Simulation summary

## BN in F-43m, at 6 GPa
PET-OMAD-S (machine-learned potential) results
cell volume per atom: 6 A^3/atom
measured: BN (F-43m) at ambient pressure: volume = 5.91 Å³/atom (diffraction)